Simulation summary

rhombohedral As2Cu3K3 in R-3m | DFT-PBEsol | entropy S at T = 298.15 K: 330.64 J/(mol K)
beta-O3Te, at 2 GPa | DFT-PBEsol | entropy S at T = 298.15 K: 65.24 J/(mol K); vs lab value: O3Te (R-3c) at ambient pressure: standard entropy = 63.48 J/(mol K) (298 K)
wurtzite GaSb | DFT-PBEsol | entropy S at T = 298.15 K: 77.76 J/(mol K); vs lab value: GaSb (F-43m): standard entropy = 76.1 J/(mol K) (298.15 K, evaluated compilation)
hexagonal Ag3Ga in P-6m2 | PET-OMAD-S (machine-learned potential) | entropy S at T = 298.15 K: 175.84 J/(mol K)
anatase O2Ti | PET-OMAD-S (machine-learned potential) | entropy S at T = 298.15 K: 52.53 J/(mol K); vs lab value: standard entropy = 49.92 J/(mol K) (anatase, 298 K)
trigonal Ag2CaSe2 in P-3m1 | DFT-PBEsol | entropy S at T = 298.15 K: 216.35 J/(mol K)
tetragonal FLaTe in P4/nmm | DFT-PBEsol | entropy S at T = 298.15 K: 111.57 J/(mol K)
TaS in P-6m2 | PET-OMAD-S (machine-learned potential) | entropy S at T = 298.15 K: 58.46 J/(mol K)
trigonal SSr3Te2 in P-3m1 | PET-OMAD-S (machine-learned potential) | entropy S at T = 298.15 K: 253.14 J/(mol K)
tetragonal ordered Sc0.8In0.2N in I4/m | PET-OMAD-S (machine-learned potential) | entropy S at T = 298.15 K: 34.60 J/(mol K)
trigonal BaBi2Ca2 in P-3m1 | PET-OMAD-S (machine-learned potential) | entropy S at T = 298.15 K: 238.65 J/(mol K)
tetragonal Hf2Sn in I4/mmm | DFT (r2SCAN) | entropy S at T = 298.15 K: 120.51 J/(mol K)
trigonal ordered InAs0.5Sb0.5 in P3m1 | PET-OMAD-S (machine-learned potential) | entropy S at T = 298.15 K: 85.38 J/(mol K)
rhombohedral CGe3 in R3m | DFT-PBEsol | entropy S at T = 298.15 K: 101.44 J/(mol K)
tetragonal Ga2HfMg in P4/mmm | DFT-PBEsol | entropy S at T = 298.15 K: 135.12 J/(mol K)
rhombohedral N2SrZr in R-3m | DFT (r2SCAN) | entropy S at T = 298.15 K: 88.60 J/(mol K)